Task: estimate the PET-OMat-S (machine-learned potential) result for Ca2HgP2 (calcium mercury phosphide) (I4/mmm).
Answer: bulk modulus 38 GPa

Task: estimate the DFT-r2SCAN result for Zr5BiAs2 (zirconium bismuth arsenide) (I4/mcm).
Answer: field gradient Vzz (Bi) 14.6 ×10²¹ V/m², field gradient's asymmetry (Bi) 0.00, quadrupole coupling size (Bi) 149 MHz, highest NQR line (Bi) 24.8 MHz, field gradient Vzz (As) 5.01 ×10²¹ V/m² and field gradient's asymmetry (As) 0.48

Task: estimate the HSE06+D3(BJ) result for Cu2Se3 (copper selenide) (R-3m).
Answer: formation energy 0.03 eV per atom

Q: What does PET-OMat-S (machine-learned potential) give for Ba2AlSiP (P2_1/m)?
A: The formation energy is -0.61 eV per atom.

Task: estimate the DFT-r2SCAN result for K2O (potassium oxide) (Pnma).
Answer: lowest optical phonon at the zone centre (negative if imaginary) 66.57 cm⁻¹, mean electronic relative permittivity 3.019 and long-wavelength refractive index (mean over directions) 1.738

Q: What does r2SCAN+SOC give for electrons in LaZnSn (P63/mmc) (remark: The undoped crystal's own electrons and holes change the coefficient by 10 μV/K or more up to 10²¹ per cm³ at 300 K, up to 10²¹ at 600 K and up to 10²¹ at 900 K, and the second set's often at heavier doping and lower temperature too. Those values hang on the overlap, and on giving electrons and holes the same relaxation time. r2SCAN can close a real gap. HSE06 gives these bands no gap)?
A: The highest power factor over relaxation time (600 K) is 9.1 ×10¹⁰ W/(m K² s) and the highest power factor over relaxation time (900 K) is 14 ×10¹⁰ W/(m K² s).

Q: What does DFT-HSE06 give for CaPbMo2O8 (P-3m1)?
A: The computed least direct gap is 4.73 eV, the computed band gap with spin-orbit coupling is 4.31 eV and the computed least direct gap with spin-orbit coupling is 4.31 eV.

Q: What does r2SCAN+rVV10 with HSE06 band edges give for a bromine-site vacancy in C15H12Br2N2O3 (Cc) (4a (0.09, 0.27, 0.56))?
A: The unpaired electrons (charge 0) is 1 and the unpaired electrons (charge -1) is 0.00.

Task: estimate the DFT-r2SCAN result for Rb3Be2PaO6 (rubidium beryllium protactinium oxide) (P-3m1).
Answer: nearest neighbours (Be–O) 1.55 Å, nearest neighbours (Pa–O) 2.19 Å and nearest neighbours (Rb–O) 2.90 Å

Task: estimate the DFT-r2SCAN result for the Ba-Y-Pt-Ga compound BaYPt2Ga2 (P-3m1).
Answer: field gradient Vzz (Ba) -14.7 ×10²¹ V/m², field gradient's asymmetry (Ba) 0.00, quadrupole coupling size (Ba) 83.6 MHz, highest NQR line (Ba) 41.8 MHz, field gradient Vzz (Y) -1.07 ×10²¹ V/m² and field gradient's asymmetry (Y) 0.00

Q: What does r2SCAN+rVV10 give for RbAu3S2 (P-3m1) (at 300 K)?
A: The cubic forces at classical thermal displacements percent of harmonic is 24, the four phonon percent of heat carrying phonons scattering is 25 and the tunnelling percent of conductivity is 18.

Task: estimate the DFT-PBEsol result for InGaAl5P7 (indium gallium aluminum phosphide) (R3m).
Answer: lowest optical phonon at the zone centre (negative if imaginary) 40.54 cm⁻¹, mean electronic relative permittivity 8.952 and long-wavelength refractive index (mean over directions) 2.992

Q: What does DFT-r2SCAN give for the V-Zn-Al compound VZnAl2 (I-4m2)?
A: The permittivity at 633 nm (ε1) is 13 and the permittivity at 633 nm (ε2) is 17.

Q: What does r2SCAN+rVV10 give for Rb4Sc3USe8 (rubidium scandium uranium selenide) (R-3m)?
A: The mean Bader basin volume (Rb) is 27.5 Å³, the mean Bader basin volume (Sc) is 11.3 Å³, the mean Bader basin volume (U) is 21.7 Å³ and the mean Bader basin volume (Se) is 36.0 Å³.

Q: What does r2SCAN+rVV10 give for Pb(111) on MgF2(101) (rutile structure)?
A: The spacing is 2.92 Å.

Q: What does DD-RSH-CAM give for an oxygen-site vacancy in BaSr2GaO4F (I4/mcm) (remark: further charges may be stable)?
A: The transition level above valence band (+2/+1) is 3.61 eV, the transition level below conduction band (+2/+1) is 3.81 eV, the transition level above valence band (+1/0) is 4.08 eV and the transition level below conduction band (+1/0) is 3.35 eV.

Task: estimate the r2SCAN+rVV10 result for Zn(0001) on a ruthenium diboride-type RuB2(110) substrate.
Answer: work of separation 1.99 J/m², work of adhesion (at most twice the metal's surface energy) 1.15 J/m², contact angle 0 degrees and spacing 1.89 Å

Task: estimate the DFT-PBEsol result for CaSnO3 (calcium stannate) (R-3).
Answer: computed band gap 3.08 eV
As measured, CaSnO3 (R-3) has a band gap of 4.4 eV (powder, optical absorption).

Q: What does MACE-MPA-0 (machine-learned potential) give for the (0001) face of Ni-Au-In compound Ni3Au2In2 (R-3m) (6.7 Å thick layer)?
A: The surface energy is 1.05 J/m².

Task: estimate the r2SCAN shifted to the HSE06 gap result for FrRhH4 (francium rhodium hydride) (C2/c).
Answer: refractive index at 589 nm (along a) 1.92, refractive index at 589 nm (along b) 1.92 and refractive index at 589 nm (along c) 3.11

Task: estimate the r2SCAN+rVV10 result for Cs2CrU2S6 (cesium chromium uranium sulfide) (C2/m).
Answer: magnetisation 0.29 T and spin polarisation at Fermi level 100 %

Task: estimate the PBEsol+D3(BJ) result for C10H12P2O4 (P-1).
Answer: hole mass (harmonic mean over directions) 2.564 m_e

Q: What does DFT-r2SCAN give for Pd5GaSb (palladium gallium antimonide) (P4/mmm)?
A: The absorption of a small sphere in water (400 to 700 nm) is 16 μm²/μm³ and the absorption of a small sphere in water (700 to 1350 nm) is 2.7 μm²/μm³.

Task: estimate the r2SCAN+U result for K4HgNiO4 (potassium mercury nickel oxide) (I4_1/amd).
Answer: largest atomic moment 1.35 μB, magnetisation 0.00 T and lead of parallel spins over the best other order -1 meV per magnetic atom

Task: estimate the DFT-r2SCAN result for NiP3 (nickel triphosphide) (Im-3).
Answer: colour CIELAB (L*) 77, colour CIELAB (b*) -1 and colour CIELAB (C*) 7

Task: estimate the PET-OMat-S (machine-learned potential) result for a neutral gallium-site vacancy (site 2 of 3) in Co-Ga-Al compound Co6Ga5Al (Cmmm) (36-atom simulation cell, with respect to the elemental phases).
Answer: formation energy 1.69 eV

Task: estimate the r2SCAN+rVV10 result for Tl2Sc2TeS6 (C2/m).
Answer: electron mass (along b) 0.23 m_e, electron mass (at 3° from [101]) 0.31 m_e and electron mass (at 13° from [10−1]) 1.2 m_e

Q: What does DFT-r2SCAN give for the Ir-Pt-Ag compound IrPtAg (P4/nmm)?
A: The absorption of a small sphere in water (400 to 700 nm) is 11 μm²/μm³ and the absorption of a small sphere in water (700 to 1350 nm) is 2.3 μm²/μm³.

Q: What does r2SCAN+U give for CaLaFeCrO6 (Pc)?
A: The elastic constant (C11) is 317 GPa, the elastic constant (C12) is 128 GPa, the elastic constant (C13) is 131 GPa, the elastic constant (C22) is 288 GPa, the elastic constant (C23) is 121 GPa and the elastic constant (C33) is 309 GPa.

Q: What does DFT-r2SCAN give for CaAgSb (calcium silver antimonide) (Pnma)?
A: The depth of absorption at 30.4 nm by TDDFT is 16.7 nm, the depth of absorption at 58.4 nm by TDDFT is 33.8 nm, the reflectance at 30.4 nm by TDDFT is 0.75 % and the reflectance at 58.4 nm by TDDFT is 0.80 %.

Task: estimate the PET-OMat-S (machine-learned potential) result for the Ag-Ni-Bi compound Ag4Ni4Bi (I4/mmm).
Answer: formation energy 0.25 eV per atom

Task: estimate the DFT-r2SCAN result for La3Ir3Si (lanthanum iridium silicide) (C2/m).
Answer: electrons per atom (filled shells, Si 3p) 2.7 and band centre from the Fermi level (filled shells, Si 3p) -3.92 eV